Simulation summary

Crystal	Symmetry	Theory	Mean linear thermal expansion at 300 K [ppm/K]	Mean linear thermal expansion from 300 to 1000 K [ppm/K]	Fully quasi harmonic thermal expansion at 300 K [ppm/K]	Mean Gruneisen parameter at 300 K	Thermal pressure at 300 K [MPa/K]	Zero point swelling [% of volume]	measured
Sr7Zr(BO3)6	R-3	DFT (r2SCAN)	7.3	8.6	7.3	0.53	1.1	0.85	-
tetragonal indium sulfide	No. 141	DFT (r2SCAN)	9.4	10.0	9.7	1.01	1.6	0.46	linear thermal expansion coefficient = 11.7 10⁻⁶/K (tetragonal beta, ordered-vacancy defect spinel, in the basal plane, 309 to 704 K, temperature-dependent synchrotron powder XRD)